Simulation summary

BaCdPF (space group P4/nmm) by r²SCAN → distance to the convex hull 0.0 meV/atom, atomization energy per atom 3.89 eV atom⁻¹, mass per unit volume 5.53 g/cm^3
W(110) (Pm-3n)/Lu2O3(110) (Ia-3) by r2SCAN+rVV10 → minimum distance across the interface d_min 2.00 angstrom, potential step due to the interface dipole 1.93 eV
CuGaSiSe4 (space group C2) by B1WC → calculated band-gap energy 2.56 eV
InZnAsSe (space group #160) by r2SCAN+rVV10 and r2SCAN (remark: signs depend on the cell's orientation) → piezoelectric matrix element d15 (strain-charge form) 0.1 pC/N, piezoelectric matrix element d22 (strain-charge form) 0.7 pC/N, piezoelectric matrix element d31 (strain-charge form) 0.5 pC/N, piezoelectric matrix element d33 (strain-charge form) -0.4 pC/N
TiBi3Ag3Se8 (space group #166) by HSE06 → ε∞ 17.1, optical index n 4.13, double refraction 1.038, R (below Eg) 0.372, electronic contribution to the polarizability 75.9 Å³ per formula unit
ordered Hg0.5Cd0.5Te (space group #160) by r2SCAN+rVV10 → average second-order on-site IFC of Hg atoms 62 N/m, average second-order on-site IFC of Cd atoms 76 N/m, average second-order on-site IFC of Te atoms 104 N/m
LaAsO (space group P21/m) by r²SCAN → K0 46 GPa
Pd2PTe3 (space group #164) by MACE-MPA-0 (machine-learned potential) → atomic volume 24.3 A^3/atom
SnAu2Te3 (space group #44), 119Sn Mössbauer effect by r2SCAN+rVV10 → Sn isomer shift δ (vs. CaSnO3 or SnO2) 2.31 mm/s, Mössbauer quadrupole splitting of tin 0.67 mm/s, Sn-site Vzz -7.34 ×10²¹ V/m², ηQ(Sn) 0.79
SmKP2S6 (space group #4) by r²SCAN → enthalpy of formation -1.15 eV atom⁻¹
La2Au3Ga (space group Pmm2), on the lattice of Sr2Au3Ga by HSE06 → calculated band-gap energy 0.00 eV
TiFe3Bi3BaO12 (space group #146) by r2SCAN+U → enthalpy of formation -1.99 eV atom⁻¹
C5H8O5Zn (100) surface (space group #14), outermost layer H, subsurface H, from the bulk band edges by r2SCAN+rVV10 → surface ionization potential 6.23 eV
sulvanite Cu3NbTe4 (space group P-43m), Mg on Cu's site by r2SCAN+rVV10 with HSE06 band edges (remark: further charges may be stable) → number of unpaired electrons in the +1 charge state 0.00, number of unpaired electrons in the 0 charge state 1
CaTa4O11(11-22) (P6_322)/BaMg2As2(10-11) (P-3m1) by r2SCAN+rVV10 → separation work 0.88 J/m^2, minimum distance across the interface d_min 1.95 angstrom, potential step due to the interface dipole 0.93 eV
In5PdHf (space group #123) by r²SCAN → ratio of absorption cross-section to particle volume for a small sphere suspended in water at wavelengths of 400 to 700 nm 13 μm²/μm³, ratio of absorption cross-section to particle volume for a small sphere suspended in water at wavelengths of 700 to 1350 nm 4.4 μm²/μm³
TiSrBaS4 (space group #11) by r2SCAN+rVV10 → K/G 2.80, longitudinal wave velocity 3.92 km s⁻¹, shear wave velocity 1.93 km s⁻¹, average acoustic velocity 2.16 km s⁻¹, Debye characteristic temperature 215 K, κL,min 0.48 W m-1 K-1
Zr2CuN (space group Cmcm) by r²SCAN → shear modulus G 75.8 GPa, E 197 GPa, transverse contraction ratio 0.30, mass per unit volume 7.22 g/cm^3, bulk modulus (K) 165 GPa, universal anisotropy 1.0
a-Al33.5Y6.2Hf4.4O31.3N24.6 by r2SCAN+rVV10 (remark: a learned potential made the glass) → mass density ρm 4.303 g/cm^3, E 165.134 GPa, avg. CN of cations 4.579, avg. bond length 1.972 angstrom, formation energy -2.468 eV atom⁻¹
AuPt9Ti2 (space group #123) by r²SCAN → atomic volume 15.3 A^3/atom
SnZr3 (space group #194) by CHGNet 0.3.0 (machine-learned potential) → atomic volume 22.4 A^3/atom; vs observed: SnZr3 (Pm-3n): volume = 22.31 Å³/atom (diffraction)
ordered Mg0.75Zn0.25O (space group #8), O monovacancy, site 2a at 0.3 0 0.3 by r2SCAN with HSE06 band edges (remark: further charges may be stable) → transition level ε(+2/+1) measured from the VBM 2.20 eV, transition level ε(+2/+1) measured down from the CBM 2.12 eV, transition level ε(+1/0) measured from the VBM 2.31 eV, transition level ε(+1/0) measured down from the CBM 2.01 eV
C13H9N3O6S4 (space group #2) by r2SCAN+rVV10 shifted to the HSE06 gap → refractive index at 589 nm in a direction 50° from the b axis 1.30, refractive index at 589 nm in a direction 40° from the b axis 2.17, principal index of refraction at λ = 589 nm with vibration direction 52° from c 2.30
NbSi (space group #198) by r²SCAN → ratio of absorption cross-section to particle volume for a small sphere suspended in water at wavelengths of 400 to 700 nm 13 μm²/μm³, ratio of absorption cross-section to particle volume for a small sphere suspended in water at wavelengths of 700 to 1350 nm 5.0 μm²/μm³